Band gap, by material and method

SrCdSiS4 (Ama2). Calculations give 3.20 eV with r2SCAN+rVV10, 3.25 eV with r2SCAN meta-GGA, 3.81 eV with HSE06 hybrid DFT and 2.70 eV with DFT (PBE). In the lab it is 3.61 eV (orthorhombic layered, powder, UV-vis-NIR diffuse reflectance).

CaAl2Si2 (P-3m1). Calculations give 0.00 eV with r2SCAN meta-GGA, 0.00 eV with DFT (PBE), 0.00 eV with vdW-DF-C09, 0.00 eV with DFT (PBEsol) and 0.00 eV with DFT-LDA. Experiment gives 0 eV (CaAl2Si2 type, a metal, no gap).

CePd2Al (Pnma). Calculations give 0.00 eV with r2SCAN meta-GGA. Measurements give 0 eV (YPd2Si type, a metal, no gap).

Ni2TaAl (Fm-3m). Calculations give 0.00 eV with DFT (PBEsol), 0.00 eV with HSE06 hybrid DFT, 0.00 eV with DFT-LDA, 0.00 eV with r2SCAN meta-GGA and 0.00 eV with DFT (PBE). In the lab it is 0 eV (Heusler, a metal, no gap).

SrY2S4 (Pnma). Calculations give 2.23 eV with r2SCAN meta-GGA, 3.21 eV with HISS, 2.76 eV with HSE06 hybrid DFT, 2.82 eV with r2SCANh and 2.17 eV with r2SCAN+rVV10. In the lab it is 3.1 eV (orthorhombic).

black dioptase (CuSiO3) (R-3). Calculations give 2.62 eV with r2SCAN+U+rVV10, 4.31 eV with HSE06 hybrid DFT, 2.61 eV with r2SCAN+U and 1.84 eV with r2SCAN meta-GGA. In the lab it is 3.52 eV (dehydrated dioptase, powder, 300 K, UV-VIS reflectance).

monoclinic TlGaSe2 (C2/c). Calculations give 1.72 eV with r2SCAN meta-GGA, 2.76 eV with PBE0, 1.99 eV with HSE06 hybrid DFT, 1.12 eV with DFT (PBEsol) and 1.39 eV with OFR2. In the lab it is 1.95 eV (monoclinic, indirect) and 1.93 eV (indirect).

GaNb4Se8 (F-43m). Calculations give 0.00 eV with r2SCAN meta-GGA, 0.35 eV with HSE06 hybrid DFT, 0.00 eV with DFT (PBEsol), 0.00 eV with DFT-LDA and 0.00 eV with DFT (PBE). In the lab it is 0.12 eV (cubic lacunar spinel (high-temperature phase), single crystal, four-probe dc resistivity).

TlScS2 (P63/mmc). Calculations give 1.82 eV with GW (G0W0 from r2SCAN), 1.20 eV with r2SCAN meta-GGA, 1.49 eV with GW (G0W0 from PBE), 1.44 eV with HSE06 hybrid DFT and 0.76 eV with DFT (PBEsol). Experiment gives 1.51 eV (optical).

CoSb2-type RhP2. Calculations give 0.82 eV with HSE06 hybrid DFT, 0.47 eV with DFT-LDA, 0.45 eV with r2SCAN meta-GGA, 0.88 eV with GW (G0W0 from r2SCAN) and 0.45 eV with DFT (PBEsol). In the lab it is 1.0 eV (optical gap, 300 K, direct, approximate).

Sr2SiS4 (P21/m). Calculations give 3.35 eV with r2SCAN+rVV10, 3.40 eV with r2SCAN meta-GGA, 2.75 eV with DFT (PBEsol), 4.82 eV with DD-r2SCANH with spin-orbit coupling and 3.96 eV with HSE06 hybrid DFT. Experiment gives 4.35 eV (monoclinic P21/m, powder, diffuse reflectance).

scheelite-type CaMoO4 (I41/a). Calculations give 4.88 eV with HSE06 hybrid DFT, 3.80 eV with r2SCAN meta-GGA, 5.53 eV with GW (G0W0 from r2SCAN), 4.29 eV with mBJ and 5.36 eV with GW (G0W0 from PBE). In the lab it is 4.5 eV (tetragonal scheelite, single crystal, optical absorption), 3.79 eV (tetragonal scheelite, powder, UV-vis diffuse reflectance), 3.87 eV (powder, optical band gap) and 4.76 eV (single crystal, optical absorption edge).

PdTe2 (P-3m1). Calculations give 0.00 eV with PBE0, 0.00 eV with HSE06 hybrid DFT, 0.00 eV with DFT (PBEsol), 0.00 eV with DFT-LDA and 0.00 eV with GW (G0W0 from PBE). In the lab it is 0 eV (C6, a metal, no gap).

CdIn2S4 (Fd-3m). Calculations give 2.91 eV with PBE0, 2.29 eV with HSE06 with spin-orbit coupling, 2.76 eV with mBJ, 2.34 eV with GW (G0W0 from r2SCAN) and 2.24 eV with HSE06 hybrid DFT. Measurements give 2.28 eV (300 K, indirect, absorption), 2.3 eV (thiospinel, powder, UV-vis/NIR diffuse reflectance) and 2.35 eV (single crystal, room-temperature optical absorption).

InSe (R3m). Calculations give 0.73 eV with r2SCAN meta-GGA, 0.31 eV with PBE+D3, 1.06 eV with HSE06 hybrid DFT, 0.19 eV with DFT-LDA and 0.86 eV with GLLB-SC. Measurements give 1.26 eV (γ, single crystal, 300 K, direct), 1.25 eV (γ, single crystal, 298 K, PL peak energy, exfoliated multilayer flake about 20 nm thick, photoluminescence), 1.22 eV (modulated reflectance at room temperature) and 1.29 eV (γ).

B1 PuS. Calculations give 0.00 eV with DFT (PBE), 0.00 eV with r2SCAN meta-GGA, 0.00 eV with rVV10, 0.00 eV with DFT (PBEsol) and 0.00 eV with rMS-RPBEl. In the lab it is 0.24 eV.